Simulation summary

| Compound | Space group | System | Theory | Remark | Result | experiment |
|---|---|---|---|---|---|---|
| tetragonal NaBiCd2O4 | I-4m2 | - | r2SCAN shifted to the HSE06 gap + SOC | - | n_⊥c (λ = 589 nm) 2.61; refractive index n_c at 589 nm 2.80 | - |
| rhombohedral CeMg2Ni9 | R-3m | - | DFT-r2SCAN | metallic, and in good metals electrons carry most of the heat | bulk-to-shear modulus ratio 2.14; longitudinal sound velocity 5.64 km/s; sound velocity v_T (shear mode) 3.02 km/s; Debye sound velocity v_D 3.38 km/s; Debye temperature 427 K; minimum phonon thermal conductivity 1.2 W m⁻¹ K⁻¹ | - |
| M-niobia | - | -1% uniaxial strain along [110] | DFT-HSE06 | - | calculated band gap 2.89 eV | unstrained Nb2O5 (amorphous): band gap 3.4 eV |
| tetragonal Zr4CN | I-4m2 | on the lattice of Ti4CN | OFR2 | - | N(E) within ~0.2 eV of E_F 0.428 states/eV per atom | - |
| chalcopyrite InGaP2 | I-42d | P vacancy | DFT-HSE06 | further charges may be stable | transition level (+3/+1) above E_v 0.08 eV; transition level (+3/+1) below E_c 1.89 eV; transition level (+1/-1) above E_v 1.41 eV; transition level (+1/-1) below E_c 0.56 eV; double acceptor level (-1/-2) above E_v 1.88 eV; double acceptor level (-1/-2) below E_c 0.09 eV | - |
| CdI2-type zinc(II) hydroxide | - | - | a hybrid's calculation of manganese's light (HSE06 ΔSCF on r2SCAN+U's structure, scaled to measurement) | - | Mn²⁺ photoluminescence (PL) energy 1.57 eV | - |
| monoclinic ZnMo2O7 | P2_1 | missing O atom, site 2a at 0.25 0.79 0.41 | DFT-HSE06 | From another starting structure this defect rearranged the whole cell, so a lower form exists, its energies are upper limits, and its levels may be wrong | double donor level (+2/+1) above E_v 2.80 eV; double donor level (+2/+1) below E_c 2.05 eV; donor level (+1/0) above E_v 3.59 eV; donor level (+1/0) below E_c 1.27 eV | - |
| monoclinic Nb3CoRh2 | C2/m | - | DFT-PBEsol | - | N(E) within ~0.4 eV of E_F 1.007 states/eV per atom; NbRh–NbCo mixing energy (P2/m endmembers as reference) 22.00 meV/atom | - |
| CoSnH6 | R-3 | - | N12 | - | N(E) within ~0.2 eV of E_F 0.142 states/eV per atom | - |
| trigonal HfZr2Se6 | P-31m | Ti substituting for Zr, 1 in 6 | DFT (LDA) | - | calculated gap between the highest occupied and lowest unoccupied levels 0.086 eV | - |
| orthorhombic Ti2VB4 | Immm | - | DFT-r2SCAN | - | electronic DOS at the Fermi energy 0.35 per eV per atom | - |
| monoclinic AuCd2InSe4 | Cm | - | DFT-r2SCAN | without LO-TO splitting | highest optical phonon frequency at Γ 214 cm^-1 | - |